Calculated properties

| formula | symmetry | case | method | remark | result | observed |
|---|---|---|---|---|---|---|
| zinc-blende BP | - | ε_[001] = -2.4%, uniaxial | BLYP | - | volume 12.0 Å^3/atom | unstrained BP (F-43m): volume = 11.68 Å³/atom (diffraction) |
| NiCo2O6 | Cmce | - | HSE06 | - | electronic contribution to the dielectric constant 8.31; real part of the refractive index 2.88; birefringence 1.510; electronic zero-frequency reflectivity R(0) 0.235; electronic contribution to the polarizability 15.1 Å³ per formula unit | - |
| Ti3NbC2N2 | R3m | - | BEEF-vdW | - | density of states within about 0.4 eV of the Fermi energy 0.386 states/eV per atom | - |
| Mg0.886Cd0.114Te | F-43m | random alloy | HSE06 | - | band gap from the valence band maximum to the conduction band edge at X 3.51 eV | - |
| Ca2Pt2Ge | C2/c | neutral calcium vacancy (V_Ca), Ca-rich regime | LDA | - | formation energy E_f 2.68 eV | - |
| Ba2PuNbO6 | C2/m | - | r2SCAN | - | heat of formation -3.25 eV/atom | - |
| K2Te3 | Pnma | temp. 300 K | r2SCAN+rVV10 | - | median mean free path of heat carriers 12 nm; v_median of heat-carrying phonons 1.5 km/s; thermal-conductivity-weighted median phonon lifetime 7.1 ps | - |
| IrAsBr2 | P3m1 | - | r2SCAN+rVV10 | - | volume 23.9 Å^3/atom | - |
| Sr2CaBi2 | P-3m1 | holes | HSE06 + SOC | - | S (600 K, doping 1e+18 cm⁻³) 312 μV/K; S (600 K, doping 1e+19 cm⁻³) 295 μV/K; S (600 K, doping 1e+20 cm⁻³) 132 μV/K; S (600 K, doping 1e+21 cm⁻³) 37 μV/K | - |
| rutile FeF2 | - | - | r2SCAN-L | - | volume 12.1 Å^3/atom | volume = 12.17 Å³/atom (diffraction) |
| m-HfO2 | - | zirconium–barium defect pair (Zr_Hf–Ba_Hf) | PBE0 | the host may rearrange around Ba_Hf–Zr_Hf(0) | metastable ε(0/-) − Ev 2.00 eV | - |
| BaGd2PtO5 | P4/mbm | temp. 600 K | r2SCAN | - | lattice thermal conductivity κL in the a direction 1.6 W/(m·K); κL,b 1.6 W/(m·K); c-axis lattice thermal conductivity 2.2 W/(m·K) | - |